When monoclinic Ba3Sn3Bi4 [P2/m, monoclinic] is calculated with DFT (r2SCAN), the mean atomic volume is 39 Å^3/atom.

When orthorhombic VNi5Rh6 [Immm, orthorhombic] is calculated with DFT (r2SCAN), the mean atomic volume is 13 Å^3/atom.

We ran DFT (PBEsol) on Sn6CuTeSe [P-6] and found that its mean atomic volume is 25 Å^3/atom.

We ran r2SCAN+rVV10 on monoclinic Rb5CuCl6 [C2/m, monoclinic] and found that its mean atomic volume is 33 Å^3/atom.

We ran DFT (r2SCAN) on orthorhombic Sr3Al2Si2 [Immm, orthorhombic] and found that its mean atomic volume is 28 Å^3/atom. As measured, it has a volume of 26.64 Å³/atom (diffraction).

We ran MACE-MPA-0 (machine-learned potential) on orthorhombic ordered Hf1.5Ti0.5CN [Pmm2, orthorhombic] and found that its mean atomic volume is 12 Å^3/atom.

When orthorhombic Ca6Ag5Sb [Immm, orthorhombic] is calculated with DFT (r2SCAN), the mean atomic volume is 26 Å^3/atom.

We ran DFT (r2SCAN) on cubic AgZn7 [Fm-3m, cubic] and found that its mean atomic volume is 15 Å^3/atom.

We ran DFT (r2SCAN) on CaPb2As2O6 [C2/m] and found that its mean atomic volume is 16 Å^3/atom.

We ran PET-OMat-S (machine-learned potential) on cubic Ba2RuFeO6 [Fm-3m, cubic] and found that its mean atomic volume is 13 Å^3/atom.

We ran AM05 on orthorhombic TiMo2Ru [Immm, orthorhombic] and found that its mean atomic volume is 15 Å^3/atom.

When hexagonal Li3P [P63/mmc] is calculated with DFT (r2SCAN), the mean atomic volume is 15 Å^3/atom. When it is measured, the volume is 14.63 Å³/atom (167 K, diffraction).

When tetragonal MoRh3Ga2 [P4/mmm, tetragonal] is calculated with mBEEF, the mean atomic volume is 14 Å^3/atom.

When triclinic Ag4Mo5O17 [P-1, triclinic] is calculated with DFT (r2SCAN), the mean atomic volume is 14 Å^3/atom.

We ran PET-OMAD-S+D3(BJ) (machine-learned potential) on monoclinic ordered SiS0.5Se1.5 [Cm, monoclinic] (remark: doubtful: it relaxed to a cell whose proportions differ from the given one's by over 8%) and found that its mean atomic volume is 24 Å^3/atom.

We ran DFT (r2SCAN) on orthorhombic Sc7Ir2Se2 [Imm2, orthorhombic] and found that its mean atomic volume is 20 Å^3/atom.

We ran MACE-MPA-0 (machine-learned potential) on triclinic CoRh3Bi4P4 [P1, triclinic] and found that its mean atomic volume is 20 Å^3/atom.

When ScCrO4 [I41/amd] is calculated with DFT (r2SCAN), the mean atomic volume is 12 Å^3/atom.

When triclinic Sr3PbHf4Ge4O20 [P-1, triclinic] is calculated with DFT (r2SCAN), the mean atomic volume is 14 Å^3/atom.

We ran PBEsol+D3 on ilmenite-type zinc metastannate (-2% uniaxial strain along [0001]) and found that its mean atomic volume is 11 Å^3/atom.

We ran DFT (r2SCAN) on tetragonal ZrRh2Al5 [I4/mmm, tetragonal] and found that its mean atomic volume is 15 Å^3/atom.

We ran DFT (r2SCAN) on orthorhombic Ti4Rh3Cu4 [Immm, orthorhombic] and found that its mean atomic volume is 14 Å^3/atom.

When KLiMgS2 [C2/m] is calculated with DFT (r2SCAN), the mean atomic volume is 24 Å^3/atom.

When orthorhombic CoSbS3 [Pnma, orthorhombic] is calculated with DFT (r2SCAN), the mean atomic volume is 19 Å^3/atom.

When Ni5Al3 [P3m1] is calculated with hybrid DFT (HSE06) (remark: doubtful), the mean atomic volume is 12 Å^3/atom.

We ran vdW-DF3-opt2 on Hg3S2Se [Immm] and found that its mean atomic volume is 22 Å^3/atom.

We ran DFT (r2SCAN) on orthorhombic ordered Ta0.5Nb0.5WCo3Ni3 [Imm2, orthorhombic] and found that its mean atomic volume is 12 Å^3/atom.

We ran DFT (r2SCAN) on orthorhombic NdAuO3 [Pbcm, orthorhombic] and found that its mean atomic volume is 15 Å^3/atom.

When γ-Ge3N4 [Fd-3m] is calculated with DFT-LDA, the mean atomic volume is 10 Å^3/atom.

We ran PET-MAD-S 1.6 (machine-learned potential) on monoclinic sodium pyrosilicate [P2/c, monoclinic] and found that its mean atomic volume is 13 Å^3/atom.

When rhombohedral BiHgO3 [R3, rhombohedral] is calculated with r2SCAN+rVV10, the mean atomic volume is 15 Å^3/atom.

When monoclinic ordered Mg0.5Zn1.5OS [C2, monoclinic] is calculated with MACE-MPA-0 (machine-learned potential), the mean atomic volume is 16 Å^3/atom.